Simulation summary

DFT (r2SCAN) run on CrRh3 [Pm-3m] finished: average volume per atom = 13.6 A^3/atom
DFT (r2SCAN) run on AgAl2 [P-3m1] finished: average volume per atom = 16.4 A^3/atom
DFT (r2SCAN) run on LiSrGe2 [Pnma] finished: average volume per atom = 23.1 A^3/atom
DFT (r2SCAN) run on CaHgSn [P63/mmc] finished: average volume per atom = 27.5 A^3/atom
DFT (r2SCAN) run on ordered LaP0.5As0.5 [P4/mmm] finished: average volume per atom = 28.8 A^3/atom
r²SCAN+rVV10 run on UOCl [R-3m] finished: average volume per atom = 20.9 A^3/atom
r²SCAN+U run on bismuth cobaltate [Pnma] finished: average volume per atom = 11.8 A^3/atom
vdW-DF3-opt1 run on TiSiO4 [Cmmm] finished: average volume per atom = 9.1 A^3/atom
DFT (r2SCAN) run on Ba8In2Ge [C2/m] finished: average volume per atom = 45.3 A^3/atom
MACE-MPA-0 (machine-learned potential) run on Ca2BiTaO6 [C2/m] finished: average volume per atom = 14.4 A^3/atom
DFT (PBEsol) run on Cs2Li2Cd2Te3Se [C2] finished: average volume per atom = 31.4 A^3/atom
DFT (r2SCAN) run on ZnAtO3(OH) [Cc] finished: average volume per atom = 14.2 A^3/atom
vdW-DF-C09 run on B1 indium monophosphide, -0.5% biaxial strain in the (110) plane finished: average volume per atom = 20.7 A^3/atom [measured: unstrained InP (F-43m): volume = 25.41 Å³/atom (diffraction)]
r²SCAN+rVV10 run on RbVO3 [Pbcm] finished: average volume per atom = 16.6 A^3/atom [measured: volume = 17.18 Å³/atom (diffraction)]
EAM (force field) run on TaMoCo5Ni [P4/mmm] finished: average volume per atom = 12.2 A^3/atom
DFT (r2SCAN) run on NbNi4Al [C2/m] finished: average volume per atom = 12.1 A^3/atom
DFT (r2SCAN) run on Sr7GaRu8F48 [P1] finished: average volume per atom = 13.5 A^3/atom
DFT (r2SCAN) run on InGa3Al3P7 [R3m] finished: average volume per atom = 21.1 A^3/atom
DFT (r2SCAN) run on TbWN3 [P21/m] finished: average volume per atom = 15.6 A^3/atom
DFT (r2SCAN) run on Ti4N [Cmce] finished: average volume per atom = 14.7 A^3/atom
optB88-vdW run on sodium hydride [P63/mmc] finished: average volume per atom = 16.6 A^3/atom [measured: NaH (Fm-3m): volume = 14.53 Å³/atom (diffraction)]
r²SCAN+rVV10 run on C16H8F4I2N4 [P-1] finished: average volume per atom = 12.1 A^3/atom [measured: volume = 13.42 Å³/atom (100 K, diffraction)]
DFT (r2SCAN) run on MnRhB [P-62m] finished: average volume per atom = 11.1 A^3/atom
BEEF-vdW run on C15 ScIr2 [Fd-3m] finished: average volume per atom = 17.0 A^3/atom [measured: volume = 16.53 Å³/atom (diffraction)]